r2SCAN+rVV10 gives CaGe2S5 (Fd-3m) a theoretical bandgap of 2.41 eV.
DFT-PBEsol predicts that 2H-carborundum (P6₃mc) (under an applied pressure of 6 GPa) has a lattice constant a of 3.055 Å, a unit-cell parameter c of 5.014 Å, a crystallographic density D_x of 3.285 g/cm3, an average nearest-neighbor distance of 1.871 Å, a minimum first-shell coordination distance d_min of Si of 1.871 Å and a maximum first-shell Si–neighbour separation r_max of 1.884 Å. Measurements on SiC (2H wurtzite, P63mc) at ambient pressure find a density of 3.2 g/cm³ (single crystal, X-ray density, X-ray diffraction). Measurements on SiC (2H, P63mc) at ambient pressure find a = 3.08 Å (approximate value).
DFT (LDA) predicts that the (100) CoMnAs surface (Pmm2) (12.4 Å thick) has a theoretical bandgap of 0.00 eV.
DFT-r2SCAN predicts that fluorite-type MgF2 (Fm-3m) has a crystallographic density D_x of 3.47 g/cm3, a decomposition energy (negative if stable) of 155 meV/atom and a cohesive energy E_c of 4.84 eV atom⁻¹. In experiments on MgF2 (P42/mnm), the cohesive energy is 4.91 eV per atom (heats of formation). In experiments on MgF2 (sellaite, P42/mnm), the density is 3.18 g/cm³.
DFT-r2SCAN predicts that AlB2-type tantalum diboride has a mean atomic volume of 9.1 Å³ per atom. Measurements on it find a volume of 8.81 Å³/atom (diffraction).
DFT-PBEsol gives Al₂CuCo (Fm3̄m) a c44 of 120.7 GPa, a polarization-averaged intraband plasma energy of 6.231 eV, a directionally averaged resistivity–mean free path product of 7.869 10⁻¹⁶ Ω m², a Poisson's ratio (Voigt–Reuss–Hill average) of 0.310, a longitudinal sound velocity v_l (polycrystalline) of 6.480 km s⁻¹ and a speed of sound (shear waves, polycrystal) of 3.400 km s⁻¹.
DFT-HSE06 predicts that NbWO₆H (P1) has a theoretical E_g^dir of 3.44 eV and a theoretical band gap with SOC of 3.39 eV.
DFT-PBEsol gives ZnK₄As₂ (R3̄m) ((0001) plane strained biaxially by -1%) a mean atomic volume of 35.1 Å³ per atom. When unstrained ZnK4As2 (R-3m) is measured, the volume is 36.67 Å³/atom (293 K, diffraction).
DFT-r2SCAN gives iron diantimonide (Pnnm) a net spin moment of 0.00 μB/atom.
SCAN gives ThCr2Si2-type ScCo₂Si₂ a mean atomic volume of 13.2 Å³ per atom.
PET-OMAD-S (machine-learned potential) gives K₂ClF (P4/mmm) a mean atomic volume of 25.7 Å³ per atom.
DFT-PBE gives CsCl-type MgLa a crystallographic density D_x of 4.34 g/cm3, a decomposition energy (negative if stable) of -22 meV/atom, a cohesive energy E_c of 2.98 eV atom⁻¹ and a DOS at the Fermi level of 1.11 per eV per atom.
r2SCAN+rVV10 predicts that Bi₂K (Fd3̄m) has an E_form of -0.36 eV atom⁻¹.
GFN1-xTB (tight binding) gives α-Ti (P63/mmc) (at 3 GPa) (remark: without LO-TO splitting) a highest phonon wavenumber at q = 0 (without LO–TO splitting) of 312 1/cm.
DFT-r2SCAN predicts that RhRuCs₂H₆ (P3̄m1) has a mean atomic volume of 17.3 Å³ per atom.
r2SCAN+U gives CoNbF6 (P-1) a crystallographic density D_x of 3.99 g/cm3 and a decomposition energy (negative if stable) of 39 meV/atom.
DFT-r2SCAN predicts that Rb₂SF₆ (P3̄m1) has a crystallographic density D_x of 3.67 g/cm3 and a cohesive energy E_c of 3.31 eV atom⁻¹.
DFT-r2SCAN gives MnAcGe (P6₃/mmc) a crystallographic density D_x of 7.55 g/cm3, a decomposition energy (negative if stable) of 63 meV/atom, a cohesive energy E_c of 4.09 eV atom⁻¹ and a DOS at the Fermi level of 0.63 per eV per atom.
r2SCAN, for the best-conducting or the mean polarisation predicts that Al₂BaGe₂ (I4/mmm) has a lowest plasmon energy for the most conductive or the average polarisation of 12.19 eV.
DFT-r2SCAN predicts that NaMnCrTe2 (P-4m2) has a crystallographic density D_x of 4.26 g/cm3, a decomposition energy (negative if stable) of 67 meV/atom and a cohesive energy E_c of 3.08 eV atom⁻¹.
r2SCAN with spin-orbit coupling predicts that Pb3InS3Br (P3m1) has a r2SCAN+SOC band gap of 0.42 eV.
DFT-r2SCAN predicts that GaZnFe₆ (R3̄m) has a maximum local magnetic moment of 2.88 Bohr magnetons, a J_s of 1.88 T, a magnitude of the spin polarisation P at the Fermi energy of 55 % and an energy by which FM order is favored over the best competing order of 113 meV per magnetic atom.
DFT-r2SCAN predicts that Bi2Mg3Al2Te3 (Imm2) has a net spin moment of 0.00 μB/atom.
DFT-r2SCAN gives AgCs₂FrAt₄ (Cm) a crystallographic density D_x of 5.76 g/cm3 and a decomposition energy (negative if stable) of 40 meV/atom.